DFT results

HSE06 run on bismite (Bi2O3), +1.6% biaxial strain in the (001) plane finished: calculated lowest direct band-gap energy E_dir = 3.618 eV; vs expt.: unstrained Bi2O3 (β, tetragonal, P-421c): band gap = 2.58 eV
HSE03 run on Mg3HgTe4 (space group Pm) finished: calculated lowest direct band-gap energy E_dir = 1.688 eV
HSE06 run on Cu2BaGeS3Se (space group P1), +1% biaxial strain in the (100) plane finished: calculated lowest direct band-gap energy E_dir = 1.964 eV
HSE06 run on ordered In0.5Al0.5P0.75As0.25 (space group P-4m2) finished: calculated lowest direct band-gap energy E_dir = 1.894 eV
HSE06@PBE run on alpha-quartz SiO2 (space group P3121) finished: calculated lowest direct band-gap energy E_dir = 7.969 eV; vs expt.: SiO2 (P42/mnm): optical gap = 8.75 eV (single crystal, 290 K, optical absorption threshold)
HSE06 run on SnHgCu2S4 (space group I-42m), -2.4% uniaxial strain along [100] finished: calculated lowest direct band-gap energy E_dir = 0.838 eV, strain energy = 1.738 meV per atom, uniaxial tensile stress (negative in compression) = -1.030 GPa; vs expt.: unstrained SnHgCu2S4 (I-42m): band gap = 0.83 eV (powder, UV/Vis/NIR diffuse reflectance)
LDA run on LaSF (space group P4/nmm), -0.5% biaxial strain in the (001) plane finished: calculated lowest direct band-gap energy E_dir = 1.125 eV; vs expt.: unstrained LaSF (P4/nmm): band gap = 2.71 eV (powder, diffuse reflectance)
evGW0@r²SCAN run on Na2BiIO6 (space group Fm-3m) finished: calculated lowest direct band-gap energy E_dir = 4.203 eV
AK13 run on PbB2SnO6 (space group R-3) finished: calculated lowest direct band-gap energy E_dir = 4.777 eV
HSE06+D3 run on C16H11ITe (space group P1) finished: calculated lowest direct band-gap energy E_dir = 1.630 eV
LC-ωPBE run on SnSi2Ge3 (space group Cm), -1% biaxial strain in the (001) plane finished: calculated lowest direct band-gap energy E_dir = 6.029 eV
r2SCAN run on HgPb2S3(100) surface (space group C2/m), 18.0 Å film finished: calculated lowest direct band-gap energy E_dir = 1.149 eV
LDA run on wurtzite BeS (space group P63mc), +1.5% biaxial strain in the (11-20) plane finished: calculated lowest direct band-gap energy E_dir = 4.906 eV
LDA run on C5H10N2Te2 (space group C2/c), at 6 GPa finished: calculated lowest direct band-gap energy E_dir = 1.197 eV
HSE06+D3 run on SnZrSSe3 (space group P3m1), at 1.5 GPa finished: calculated lowest direct band-gap energy E_dir = 1.652 eV
HSE06 run on RuBe2H6 (space group Fm-3m) finished: calculated lowest direct band-gap energy E_dir = 3.925 eV, reciprocal of the direction-averaged inverse hole effective mass = 0.409 m0
revTPSS run on BAl4As5 (space group I-4) finished: calculated lowest direct band-gap energy E_dir = 1.775 eV
evGW@r²SCAN run on ordered Mo0.75W0.25O3 (space group Cm), +1% biaxial strain in the (001) plane finished: calculated lowest direct band-gap energy E_dir = 3.912 eV
PBEsol run on ε-FeSi (space group P213) (remark: doubtful: the gap is so narrow that the bands may be crossed or inverted) finished: calculated lowest direct band-gap energy E_dir = 0.160 eV; vs expt.: smallest direct gap = 0.07 eV (cubic FeSi (B20), single crystal, 7 K, spectroscopic ellipsometry)
HSE06 run on PdLa4O7 (space group C2/m), -1% uniaxial strain along [001] finished: calculated lowest direct band-gap energy E_dir = 2.577 eV, strain energy = 0.643 meV per atom, uniaxial tensile stress (negative in compression) = -1.192 GPa
PBEsol+D3 run on AuLiRb2H6 (space group I4/mmm), -0.5% uniaxial strain along [100] finished: calculated lowest direct band-gap energy E_dir = 2.736 eV
mTASK run on ordered Cs2AgAs0.5P0.5 (space group Amm2) finished: calculated lowest direct band-gap energy E_dir = 2.209 eV
LDA run on AgBC4N4 (space group P-43m), +2.25% uniaxial strain along [111] finished: calculated lowest direct band-gap energy E_dir = 4.317 eV
HSE06@PBE run on ZnSnSe2 (space group I-42d) finished: calculated lowest direct band-gap energy E_dir = 1.399 eV